Calculated properties

[DFT-r2SCAN] CdZn3GeO6 in R3m, No. 160: lowest optical phonon at the zone centre (negative if imaginary) = 38.28 cm⁻¹
[DFT-r2SCAN] TaMo5N9 in Cm, No. 8, (11-3) surface: surface energy = 2.19 J/m²
[DFT-PBEsol] KHg2PSe4 in I222, No. 23 (remark: doubtful): hole mass (harmonic mean over directions) = 0.363 m_e
[DFT-r2SCAN] La3Sc2Mg3 in Immm, No. 71: states at the Fermi level = 1.10 per eV per atom
[r²SCAN+rVV10] C4HN7O3 in P21/c, No. 14: mean Bader charge (C) = 0.89 e, mean Bader charge (H) = 0.65 e, mean Bader charge (O) = -0.50 e, mean Bader charge (N) = -0.39 e
[GW (G0W0@HSE06)] chalcopyrite CuBS2, under biaxial strain of +3% in the (110) plane: calculated smallest direct gap = 2.912 eV; vs lab value: CuBS2 (I-42d): optical gap 3.61 eV (at an unstated temperature, by diffuse reflectance, on a powder)
[MACE-MPA-0 (machine-learned potential)] ScY2P in R-3m, No. 166 (remark: without LO-TO splitting): highest zone-center phonon = 291 cm⁻¹
[PET-MAD-S 1.6+D3(BJ) (machine-learned potential)] La2NiCdO6 in R3, No. 146, 43% unlike-species pairs, R3 ordering: volume = 12.8 Å³ per atom
[DFT-r2SCAN] ZrIr6Ga5 in Cmmm, No. 65: nearest neighbours (Ir–Ga) = 2.58 Å, nearest neighbours (Zr–Ir) = 2.74 Å
[DFT-r2SCAN] GaZrS in P4/nmm, No. 129: unscreened plasma energy of free electrons = 4.58 eV, least unscreened plasma energy over polarisations = 1.17 eV, lowest plasmon = 19.02 eV, sunlight absorbed by an opaque piece = 50 %, daylight through a 10 nm film = 38 %, width of hyperbolic range = 0.83 eV
[DFT-r2SCAN] CsGeB3O7 in Pna21, No. 33: electronic permittivity = 2.52, ionic permittivity = 3.00, refractive index = 1.59, birefringence = 0.043, reflectance below the gap = 0.051, electronic polarisability = 13.3 Å³ per formula unit
[HSEsol] Ga2SiTe in I-42d, No. 122: static dielectric constant = 13.8
[r²SCAN+rVV10] Y6Ge2AsSe3 in C2/m, No. 12: quadrupole coupling size (As) = 12.3 MHz, highest NQR line (As) = 6.45 MHz
[DFT-HSE06] potassium hexafluororuthenate(V) in R-3, No. 148: largest spin moment on one atom = 1.899 μB
[DFT-r2SCAN] BaTiSi3O9 in P-6c2 (remark: signs depend on the cell's orientation): second-harmonic coefficient (d22) = 1.00 pm/V
[DFT-r2SCAN] Bi2CdZrO6 in R3, No. 146: electron mass (in the ab plane) = 1.0 m_e, electron mass (along c) = 0.65 m_e
[DFT-r2SCAN] V6Fe12Ga5Ge in Cmmm: largest atomic moment = 2.17 μB, magnetisation = 0.00 T, size of the spin polarisation at Fermi level = 0.00 %
[DFT-r2SCAN] lithium scandium pyrophosphate in P21, No. 4: highest phonon frequency = 1260 cm-1, highest longitudinal phonon frequency at gamma = 1258 cm-1, mean phonon frequency = 507 cm-1, Debye temperature of the mean phonon frequency = 973 K, widest phonon gap = 152 cm-1, zero point energy = 94.4 meV/atom
[DFT-r2SCAN] MgNiRhAl in F-43m, No. 216: shear modulus = 60.9 GPa, Young's modulus = 161 GPa, Poisson ratio = 0.33, density = 6.70 g/cm³, hydrostatic bulk modulus = 154 GPa, universal anisotropy index = 2.2
[DFT-r2SCAN] HgMg2SSe2 in P3m1, No. 156 (remark: without LO-TO splitting): highest zone-center phonon = 341 cm⁻¹
[r²SCAN+rVV10] K6SrI8 in Fm-3m, No. 225: nearest neighbours (Sr–I) = 3.29 Å, nearest neighbours (K–I) = 3.49 Å
[DFT-r2SCAN] Au2AgGe in P4/mmm, No. 123: bulk modulus = 114 GPa
[r²SCAN+rVV10] dehydroxylated pyrophyllite (Al2Si4O11) in P-1: density = 2.63 g/cm³, energy above competing phases = 56 meV/atom, cohesive energy = 6.49 eV/atom
[r²SCAN+rVV10] LaScC in Pmmn, (001) surface, ending in La over C: work function = 2.55 eV
[DFT-r2SCAN] Lu3Y13O24 in C2, No. 5: strongest infrared line = 367 cm-1, strongest infrared line's intensity = 4045 km/mol, total infrared intensity = 32832 km/mol, highest polar longitudinal frequency = 622 cm-1
[DFT-HSE06] chalcopyrite zinc germanium nitride, neutral V_N, 32 atoms per supercell, pure elements as reference (remark: doubtful: it includes the strain energy of another functional's geometry): formation energy = 3.30 eV
[r²SCAN+rVV10 shifted to the HSE06 gap] RbLaBeSe3 in Cmcm, No. 63: onset of direct absorption at 1 per μm = 3.29 eV, calculated onset above band gap = 0.21 eV, onset of direct absorption at 10 per μm = 3.78 eV, direct absorption at 589 nm = 0.00 per μm, efficiency of an ideal solar cell 0.5 μm thick by direct absorption = 2.1 %
[r²SCAN+rVV10] YScTe2 in P-3m1, No. 164: permittivity at 633 nm (ε1) = -0.80, permittivity at 633 nm (ε2) = 5.4
[DFT-r2SCAN] La3IrZn in Fmmm, No. 69: field gradient Vzz (Zn) = 0.87 ×10²¹ V/m², field gradient's asymmetry (Zn) = 0.57, quadrupole coupling size (Zn) = 2.55 MHz, highest NQR line (Zn) = 0.726 MHz
[r²SCAN+rVV10] C14H20N2O2 in P21, No. 4: energy above hull = 153 meV/atom, cohesive energy = 4.65 eV/atom, density = 1.37 g/cm³
[DFT-HSE06] Zr4Al in I4/m, (001) surface, 8.5 Å film (remark: doubtful: it includes the strain energy of another functional's geometry): surface energy = 1.58 J/m²
[r²SCAN+U and HSE06] Sr4LaMn5O13 in Pm, No. 6: largest longitudinal e = 0.20 C/m², largest longitudinal d = 1.3 pC/N, largest shear d = 1.6 pC/N, size of hydrostatic d = 0.6 pC/N, largest longitudinal g = 7.0 mV m/N, largest thickness coupling k2 = 0.1 %